At the r²SCAN level, Ba2HfP2N6 [R-3m, rhombohedral] shows an effective mass of holes in the a–b plane of 0.56 m0 and a c-axis hole mass mh,c of 4.0 m0. According to r²SCAN, RbAu(IO3)4 [C2, monoclinic] has a volume of 17 Å³ per atom. As measured, RbAu(IO3)4 (C2) has a volume of 16.34 Å³/atom (293 K, diffraction). According to r²SCAN+rVV10 and r²SCAN, Sr2P7I [P213] has a hole Fröhlich coupling constant of 2.95, a stabilisation energy of the hole polaron of 50 meV and an average energy of the polar longitudinal-optic modes of 16 meV. According to GW (G0W0 from r²SCAN), a two-dimensional crystal of ZrSnTe4 (zirconium tin telluride) [Cmc21, orthorhombic] (number of layers: 1) has a calculated minimum direct band gap of 1.723 eV. At the G0W0 from HSE06 with spin-orbit coupling level, ZnGeSb2 [R3m] (start: HSE06) shows a G0W0 class margin of 0.03 eV, an E_inv (G0W0, negative for inverted bands) of -0.03 eV and a lasting inversion energy from one-shot GW of -0.03 eV. According to r²SCAN, the Ti-Pd-Sn compound Ti2PdSn [P4/mmm, tetragonal] has an interband contribution to ε2 at 0.5 eV of 34, an interband contribution to ε2 at 0.75 eV of 39, an interband contribution to ε2 at 1 eV of 32, an interband contribution to ε2 at 1.25 eV of 28, an interband contribution to ε2 at 1.5 eV of 23 and an interband contribution to ε2 at 2 eV of 16. According to r²SCAN, CsLiFe2Se4 (cesium lithium iron selenide) [Pma2, orthorhombic] has a formation enthalpy of -0.8 eV atom⁻¹. According to r²SCAN, K4GaAl2Si3O12Br [Cc, monoclinic] has a ρ of 2.58 g/cc, an energy relative to competing phases of 7 meV per atom and an atomisation energy per atom of 5.52 eV atom⁻¹. According to r²SCAN, the (10-12) surface of Ho3N2 [P-3m1] has a workfunction of 2.5 eV. At the r²SCAN level, Ba2LaAg5S6 (barium lanthanum silver sulfide) [C2/m, monoclinic] shows an electron density-of-states effective mass of 0.85 m0, a conduction band effective density of states Nc at 300 K of 2e+19 cm⁻³, a gap to the next-higher conduction band of 0.57 eV, an effective mass (holes) of 1.4 m0, a m*_DOS,h of 1.4 m0 and an effective density of states in the valence band at 300 K of 4.2e+19 cm⁻³. At the r²SCAN level, a nickel germanide contact to silicon(001) shows a γ_int of 0.81 J/m^2. At the r²SCAN level, La6Al16Sn16Sb21 (lanthanum aluminum tin antimonide) [P-3m1, trigonal] shows a bulk modulus B of 51 GPa. According to r²SCAN, calcium amide (Ca(NH2)2) [P21/c, monoclinic] (remark: without LO-TO splitting) has a top zone-centre optical mode of 3488 1/cm. According to r²SCAN+SOC, Co2HfSi2 (cobalt hafnium silicide) [I4/mmm, tetragonal] (-1.5% (100) biaxial strain) has a mean density of states in a window of roughly ±0.2 eV centred on EF of 0.443 states/eV per atom, a strain energy of 7.337 meV per atom and a mean in-plane stress σ∥ (positive = tensile) of -6.077 GPa. At the r²SCAN+rVV10 level, molybdenum(110) on silica(101) (α-cristobalite structure) shows a vertical distance across the interface of 2.33 Å. According to r²SCAN+D4, Sb10Se3 [R-3m, rhombohedral] has a ρ of 6.26 g/cc and a total DOS at the Fermi energy of 0.08 per eV per atom. At the TASK level, wurtzite BeO [P63mc] (-1% uniaxial strain along [11-20]) shows a calculated band gap of 10.0 eV. Experiment gives unstrained BeO (P63mc) a band gap of 10.5 eV. According to r²SCAN, La8Ir2Pt3 [C2/m] has a DOS at EF with SOC of 0.78 per eV per atom and an E_coh (SOC) of 5.40 eV atom⁻¹. According to r²SCAN+U+rVV10, CsCrSnCl6 (cesium chromium tin chloride) [P312, trigonal] has an energy above the ground-state hull of 82 meV per atom, a ρ of 2.85 g/cc and a formation energy E_f calculated with spin–orbit coupling (SOC) of -1.486 eV atom⁻¹. At the HSE06 level, Na3ScBr6 (sodium scandium bromide) [P-31c, trigonal] shows a calculated band gap of 4.8 eV. According to HSE06, LiCuVO4 [Imma] has a high-frequency relative permittivity of 4.23, a n of 2.06, a birefringence of 0.214, a normal-incidence reflectance below the band gap of 0.120 and an electronic polarizability volume of 8.78 Å³ per formula unit. According to r²SCAN+rVV10, Na2LaBiSe4 (sodium lanthanum bismuth selenide) [P2/m, monoclinic] has an electron effective mass along b of 0.18 m0, an electron effective mass me* along the a direction of 0.45 m0 and an electron effective mass perpendicular to the ab plane of 0.93 m0. At the r²SCAN+rVV10 level, Na2Hf2SnTe6 (sodium hafnium tin telluride) [C2/m, monoclinic] shows an occupation n_5d per Hf atom of 2.7, an occupation n_5s per Sn atom of 1.9, a barycentre of the filled part of the Sn 5s band referenced to the valence band edge Ev of -5.64 eV, an occupation n_5p per Sn atom of 1.9, an occupation n_5s per Te atom of 1.8 and a barycentre of the filled part of the Te 5s band referenced to the valence band edge Ev of -10.99 eV. According to r²SCAN, Zr2GaC (zirconium gallium carbide) [R-3m, rhombohedral] has an energy below which phonons contribute half of the electrical resistivity at 77 K of 8.7 meV. According to HSE06, C26H28O4 [P-1] has a calculated band gap of 3.4 eV. At the an optimally tuned hybrid (PBE-based) level, Cd3Zn2TeSe4 [Imm2, orthorhombic] shows a tuned short-range exact-exchange mixing parameter of 34.0 % and a ⟨r²⟩ − ⟨r⟩² of the Wannier function used for tuning of 3.50 Å². At the r²SCAN level, the Ca-Ga compound CaGa [Cmcm, orthorhombic] shows a bare plasma frequency ωpl of 4.17 eV, an rms band velocity at the Fermi level of 6.18 ×10⁵ m/s, a resistivity–mean free path product (ρλ) of 18.6 ×10⁻¹⁶ Ω m², a plasma frequency along the direction where it is lowest of 2.37 eV, a largest principal plasma frequency of 6.15 eV and a ρ × λ (best axis) of 9.47 ×10⁻¹⁶ Ω m². At the r²SCAN level, Zr3WN6 (zirconium tungsten nitride) [Cmc21, orthorhombic] shows a root-mean-square displacement of Zr along one axis at 0 K of 0.033 Å, a root-mean-square displacement of W along one axis at 0 K of 0.026 Å and a root-mean-square displacement of N along one axis at 0 K of 0.053 Å. At the r²SCAN level, the Yb-Ag compound YbAg2 [I4/mmm, tetragonal] shows a formation enthalpy of -0.3 eV atom⁻¹. According to HSE06, palladium (Pd) (+0.8% (110) biaxial strain) has a mean density of states in a window of roughly ±0.2 eV centred on EF of 1.515 states/eV per atom, an average band velocity magnitude at EF of 3.741 10⁵ m/s, a strain energy of 0.940 meV per atom and a mean in-plane stress σ∥ (positive = tensile) of 1.305 GPa. According to r²SCAN, Ti6C2O3N [C2/m, monoclinic] has a G-modulus of 145 GPa, a Young's modulus (Y) of 362 GPa, a transverse contraction ratio of 0.25, a ρ of 5.23 g/cc, a B of 243 GPa and an elastic anisotropy (universal index) of 0.05. According to PBEsol, In2SnS (indium tin sulfide) [I-42d, tetragonal] (under biaxial strain of +1.5% in the (001) plane, other dimensions fixed) has a softest optical mode frequency at q = 0 (negative if unstable) of 39.51 1/cm.